First-principles data

Ca2ScHfBi4 in No. 10 was studied in r²SCAN+rVV10, where its E_hull equals 10 meV per atom, its atomization energy per atom equals 3.95 eV per atom, its DOS at EF equals 0.25 per eV per atom, its unrenormalised electronic heat capacity coefficient equals 4.72 mJ/(mol K²), its density equals 7.98 g/cm3 and its E_form (SOC) equals -0.764 eV per atom. HfPdPtGa in No. 216 was studied in DFT-r2SCAN, where its E_hull equals 100 meV per atom, its atomization energy per atom equals 5.61 eV per atom, its DOS at EF equals 0.47 per eV per atom, its unrenormalised electronic heat capacity coefficient equals 4.44 mJ/(mol K²), its density equals 13.96 g/cm3 and its E_form (SOC) equals -0.854 eV per atom. Fr2CuAsI6 in No. 225 was studied in r²SCAN+rVV10, where its E_hull equals 51 meV per atom, its DOS at EF equals 0.03 per eV per atom, its unrenormalised electronic heat capacity coefficient equals 0.7 mJ/(mol K²), its density equals 5.95 g/cm3 and its E_form (SOC) equals -0.801 eV per atom. Within DFT-r2SCAN, ScTaAl4 in No. 216 is found to have an E_hull of 44 meV per atom, an atomization energy per atom of 4.79 eV per atom, a DOS at EF of 0.10 per eV per atom, an unrenormalised electronic heat capacity coefficient of 1.44 mJ/(mol K²), a density of 5.58 g/cm3 and an E_form (SOC) of -0.398 eV per atom. Within DFT-r2SCAN, Nb2MnRu in No. 225 is found to have an E_hull of 121 meV per atom, an atomization energy per atom of 5.69 eV per atom, a DOS at EF of 0.82 per eV per atom, an unrenormalised electronic heat capacity coefficient of 7.72 mJ/(mol K²) and a density of 9.32 g/cm3. Within DFT-r2SCAN, Lu3NiRh2 in No. 123 is found to have an E_hull of 20 meV per atom, an atomization energy per atom of 5.56 eV per atom, a DOS at EF of 0.45 per eV per atom, an unrenormalised electronic heat capacity coefficient of 6.42 mJ/(mol K²) and a density of 11.99 g/cm3. Within DFT-r2SCAN, Nb3CSb in No. 63 is found to have an E_hull of 64 meV per atom, an atomization energy per atom of 6.34 eV per atom, a DOS at EF of 0.50 per eV per atom, an unrenormalised electronic heat capacity coefficient of 5.85 mJ/(mol K²), a density of 8.36 g/cm3 and an E_form (SOC) of -0.450 eV per atom. Ni2SnGe in No. 57 was studied in DFT-r2SCAN, where its E_hull equals 16 meV per atom, its atomization energy per atom equals 4.33 eV per atom, its DOS at EF equals 0.49 per eV per atom, its unrenormalised electronic heat capacity coefficient equals 4.60 mJ/(mol K²), its density equals 8.44 g/cm3 and its E_form (SOC) equals -0.219 eV per atom. Ba2GaGe in No. 38 was studied in DFT-r2SCAN, where its E_hull equals 33 meV per atom, its atomization energy per atom equals 3.31 eV per atom, its DOS at EF equals 0.40 per eV per atom, its unrenormalised electronic heat capacity coefficient equals 3.76 mJ/(mol K²) and its density equals 5.05 g/cm3. NbVIrPt in No. 47 was studied in DFT-r2SCAN, where its E_hull equals 35 meV per atom, its atomization energy per atom equals 6.61 eV per atom, its DOS at EF equals 0.58 per eV per atom, its unrenormalised electronic heat capacity coefficient equals 5.48 mJ/(mol K²), its density equals 14.65 g/cm3 and its E_form (SOC) equals -0.628 eV per atom. Sr2PdGaN in No. 11 was studied in DFT-r2SCAN, where its E_hull equals 48 meV per atom, its atomization energy per atom equals 3.77 eV per atom, its DOS at EF equals 0.30 per eV per atom, its unrenormalised electronic heat capacity coefficient equals 3.50 mJ/(mol K²) and its density equals 5.28 g/cm3. Mg3Cu2Ga3 in No. 63 was studied in DFT-r2SCAN, where its E_hull equals 45 meV per atom, its atomization energy per atom equals 2.85 eV per atom, its DOS at EF equals 0.31 per eV per atom, its unrenormalised electronic heat capacity coefficient equals 5.84 mJ/(mol K²) and its density equals 5.01 g/cm3. Au8InSi2 in No. 12 was studied in DFT-r2SCAN, where its E_hull equals 52 meV per atom, its atomization energy per atom equals 3.57 eV per atom, its DOS at EF equals 0.28 per eV per atom, its unrenormalised electronic heat capacity coefficient equals 7.4 mJ/(mol K²), its density equals 14.28 g/cm3 and its E_form (SOC) equals -0.020 eV per atom. SrMg3Ag2 in P6/mmm was studied in DFT-r2SCAN, where its E_hull equals 19 meV per atom, its atomization energy per atom equals 2.30 eV per atom, its DOS at EF equals 0.48 per eV per atom, its unrenormalised electronic heat capacity coefficient equals 6.84 mJ/(mol K²) and its density equals 4.30 g/cm3. Mg2Zn3Al2 in No. 12 was studied in DFT-r2SCAN, where its E_hull equals 117 meV per atom, its atomization energy per atom equals 2.14 eV per atom, its DOS at EF equals 0.30 per eV per atom, its unrenormalised electronic heat capacity coefficient equals 4.90 mJ/(mol K²) and its density equals 4.23 g/cm3. Within DFT-r2SCAN, ZrTi2 in No. 63 is found to have an E_hull of 50 meV per atom, an atomization energy per atom of 4.97 eV per atom, a DOS at EF of 1.13 per eV per atom, an unrenormalised electronic heat capacity coefficient of 7.98 mJ/(mol K²) and a density of 5.35 g/cm3. Within DFT-r2SCAN, VNi4P16 in C2/c is found to have an E_hull of 12 meV per atom, an atomization energy per atom of 4.04 eV per atom, a DOS at EF of 0.31 per eV per atom, an unrenormalised electronic heat capacity coefficient of 15.1 mJ/(mol K²) and a density of 4.33 g/cm3. Within DFT-r2SCAN, NbWSi4 in No. 12 is found to have an E_hull of 49 meV per atom, an atomization energy per atom of 5.89 eV per atom, a DOS at EF of 0.25 per eV per atom, an unrenormalised electronic heat capacity coefficient of 3.48 mJ/(mol K²), a density of 7.69 g/cm3 and an E_form (SOC) of -0.363 eV per atom. Au6SnGe2 in C2/m was studied in DFT-r2SCAN, where its E_hull equals 78 meV per atom, its atomization energy per atom equals 3.46 eV per atom, its DOS at EF equals 0.33 per eV per atom, its unrenormalised electronic heat capacity coefficient equals 6.93 mJ/(mol K²), its density equals 13.43 g/cm3 and its E_form (SOC) equals 0.051 eV per atom. Within DFT-r2SCAN, TlRhUS3 in No. 63 is found to have an E_hull of 51 meV per atom, an atomization energy per atom of 4.74 eV per atom, a DOS at EF of 0.47 per eV per atom, an unrenormalised electronic heat capacity coefficient of 6.66 mJ/(mol K²), a density of 7.67 g/cm3 and an E_form (SOC) of -1.085 eV per atom. Within DFT-r2SCAN, Fe2Zn in No. 63 is found to have an E_hull of 42 meV per atom, an atomization energy per atom of 3.57 eV per atom, a DOS at EF of 0.42 per eV per atom, an unrenormalised electronic heat capacity coefficient of 2.94 mJ/(mol K²) and a density of 8.07 g/cm3. Within DFT-r2SCAN, Sc4NiRh2Au in No. 166 is found to have an E_hull of 49 meV per atom, an atomization energy per atom of 5.20 eV per atom, a DOS at EF of 0.58 per eV per atom, an unrenormalised electronic heat capacity coefficient of 10.96 mJ/(mol K²), a density of 7.79 g/cm3 and an E_form (SOC) of -0.829 eV per atom. Within DFT-r2SCAN, ScZrMo4 in No. 216 is found to have an E_hull of 4 meV per atom, an atomization energy per atom of 5.44 eV per atom, a DOS at EF of 0.73 per eV per atom, an unrenormalised electronic heat capacity coefficient of 10.32 mJ/(mol K²) and a density of 7.93 g/cm3. Mo3Rh2Ir3 in Immm was studied in DFT-r2SCAN, where its E_hull equals 63 meV per atom, its atomization energy per atom equals 6.40 eV per atom, its DOS at EF equals 0.68 per eV per atom, its unrenormalised electronic heat capacity coefficient equals 12.88 mJ/(mol K²), its density equals 15.33 g/cm3 and its E_form (SOC) equals -0.259 eV per atom. Within DFT-r2SCAN, Y3Au2Zn3 in No. 63 is found to have an E_hull of 52 meV per atom, an atomization energy per atom of 3.59 eV per atom, a DOS at EF of 0.75 per eV per atom, an unrenormalised electronic heat capacity coefficient of 14.16 mJ/(mol K²), a density of 8.35 g/cm3 and an E_form (SOC) of -0.662 eV per atom. PdCu5 in No. 38 was studied in DFT-r2SCAN, where its E_hull equals 37 meV per atom, its atomization energy per atom equals 3.96 eV per atom, its DOS at EF equals 0.31 per eV per atom, its unrenormalised electronic heat capacity coefficient equals 4.32 mJ/(mol K²) and its density equals 9.67 g/cm3. Within DFT-r2SCAN, orthorhombic OsB2 in No. 59 is found to have an E_hull of 0.0 meV per atom, an atomization energy per atom of 7.07 eV per atom, a DOS at EF of 0.18 per eV per atom, an unrenormalised electronic heat capacity coefficient of 1.29 mJ/(mol K²), a density of 12.82 g/cm3 and an E_form (SOC) of -0.214 eV per atom. Measurements on it find a Sommerfeld coefficient of 1.95 mJ/(mol K²) (below 10 K, by heat capacity, on a single crystal) and a density of 12.83 g/cm³ (orthorhombic, theoretical density). ZrPtAl2 in No. 63 was studied in DFT-r2SCAN, where its E_hull equals 30 meV per atom, its atomization energy per atom equals 5.62 eV per atom, its DOS at EF equals 0.32 per eV per atom, its unrenormalised electronic heat capacity coefficient equals 3.00 mJ/(mol K²), its density equals 8.26 g/cm3 and its E_form (SOC) equals -0.981 eV per atom. Within DFT-r2SCAN, Co3FeS4 in No. 215 is found to have an E_hull of 77 meV per atom, an atomization energy per atom of 4.28 eV per atom, a DOS at EF of 0.37 per eV per atom, an unrenormalised electronic heat capacity coefficient of 6.88 mJ/(mol K²) and a density of 4.13 g/cm3. MgZr4Rh5 in No. 123 was studied in DFT-r2SCAN, where its E_hull equals 61 meV per atom, its atomization energy per atom equals 5.97 eV per atom, its DOS at EF equals 0.70 per eV per atom, its unrenormalised electronic heat capacity coefficient equals 16.6 mJ/(mol K²) and its density equals 8.73 g/cm3. Within DFT-r2SCAN, RhPd3Pt8 in No. 1 is found to have an E_hull of 13 meV per atom, an atomization energy per atom of 5.29 eV per atom, a DOS at EF of 1.34 per eV per atom, an unrenormalised electronic heat capacity coefficient of 38.0 mJ/(mol K²), a density of 18.17 g/cm3 and an E_form (SOC) of -0.025 eV per atom. Zr6CS3 in No. 14 was studied in DFT-r2SCAN, where its E_hull equals 87 meV per atom, its atomization energy per atom equals 6.35 eV per atom, its DOS at EF equals 0.55 per eV per atom, its unrenormalised electronic heat capacity coefficient equals 12.9 mJ/(mol K²) and its density equals 6.17 g/cm3.